r2SCAN predicts that Cs2HAsO4·2H2O (P21/c) has a maximum polar-mode LO frequency ωLO of 3425 1/cm.

r2SCAN gives K4Na2TeO6 (P2_1/c) (calculated at 300 K) a lattice thermal conductivity along the a axis within a single 100 nm grain of 1.2 W m⁻¹ K⁻¹, a phonon thermal conductivity in the b direction inside one 100 nm grain of 1.3 W m⁻¹ K⁻¹ and a lattice thermal conductivity κL of an individual 100 nm crystallite along the c axis of 1.4 W m⁻¹ K⁻¹.

r2SCAN predicts that the 119Sn Mössbauer spectrum of ScZnGaSn (Pmmm) has an isomer shift at Sn nuclei (CaSnO3 or SnO2 standard) of 1.97 mm/s, a Sn Mössbauer ΔEQ of -1.34 mm/s, an electric field gradient (EFG) Vzz at tin nuclei of 16.0 ×10²¹ V/m² and an asymmetry parameter η of the Sn EFG tensor of 0.24.

r2SCAN predicts that Ni11O10 (P-3m1) has a ΔEf of -1.07 eV/atom.

Experiment gives C8H8O2 (P-1) a volume of 9.41 Å³/atom (100 K, diffraction). r2SCAN+rVV10 gives C8H8O2 (P-1) a cell volume per atom of 8.8 Å^3/atom.

r2SCAN gives Rb2Li2ZrO4 (C2/m) a minimum lithium–oxygen bond distance d_min of 1.90 Å, a minimum zirconium–oxygen bond distance d_min of 2.11 Å and a minimum rubidium–oxygen bond distance d_min of 2.92 Å.

r2SCAN+rVV10 predicts that Rb3Tl2NpSe6 (C2/m) has a Tl atomic magnetic moment μ(Tl) of 0.04 μB and a Np atomic magnetic moment μ(Np) of 3.08 μB.

HSE06 gives Hf3Ga2 (P4/mbm) a cell volume per atom of 19.4 Å^3/atom.

r2SCAN with HSE06 band edges gives Tl on InAs(001) (remark: this method failed a lab check: a barrier's change between two contacts on one III–V crystal; this method failed a lab check: a barrier's change between two nitrides or other such compounds on Si or Ge) an n-type Schottky barrier height of -0.18 eV and a p-type Schottky barrier height of 0.43 eV.

r2SCAN + SOC gives electrons in Mg6Ge2Si (Immm) (remark: The undoped crystal's own electrons and holes change the coefficient by 10 μV/K or more up to 10¹⁹ per cm³ at 600 K and up to 10¹⁹ at 900 K, and the second set's often at heavier doping and lower temperature too. Those values hang on the gap, and on giving electrons and holes the same relaxation time. r2SCAN usually makes a gap too narrow. HSE06 gives these bands a gap of 0.47 eV) a maximum PF/τ at 300 K with a Seebeck coefficient of at least 100 μV/K in magnitude of 7.0 ×10¹⁰ W/(m K² s), a maximum PF/τ at 600 K with a Seebeck coefficient of at least 100 μV/K in magnitude of 26 ×10¹⁰ W/(m K² s) and a maximum PF/τ at 900 K with a Seebeck coefficient of at least 100 μV/K in magnitude of 65 ×10¹⁰ W/(m K² s).

r2SCAN gives Na2Ga2O2SSe (Pm) (ε_biax = +2% in the (001) plane) a wavenumber of the lowest-lying optical phonon at the Brillouin zone centre (negative if imaginary) of 76.64 1/cm, a one-third of the trace of the high-frequency dielectric tensor of 3.717 and a static refractive index n(0) averaged over directions of 1.928.

r2SCAN with HSE06 band edges predicts that a vacancy on the Sb sublattice (V(Sb)) in Bi2CuSbO6 (P2_1/c) (remark: further charges may be stable) has a charge-state transition level (4−/5−) referenced to the VBM of 1.54 eV and a charge-state transition level (4−/5−) under the CBM of 1.34 eV.

HSE06+D3 gives BaSrCuGaO3Se (P4/nmm) a calculated band gap of 1.69 eV.

PBEsol+U gives wurtzite ZnSe (P6_3mc) (uniaxial strain ε = +0.5% along [11-20]) an E_strain of 0.133 meV/atom and a σ (uniaxial, tension positive) of 0.378 GPa.

r2SCAN predicts that MoFeNiRh (I-4m2) has a volume magnetization μ0M of 0.60 T and a degree of spin polarisation at the Fermi energy of -6 %.

DD-RSH-CAM predicts that a vacancy on the O sublattice (V(O)) in CaTiTeO6 (P312) (remark: further charges may be stable) has a charge-state transition level (2+/0) referenced to the VBM of 3.46 eV and a charge-state transition level (2+/0) under the CBM of 2.55 eV.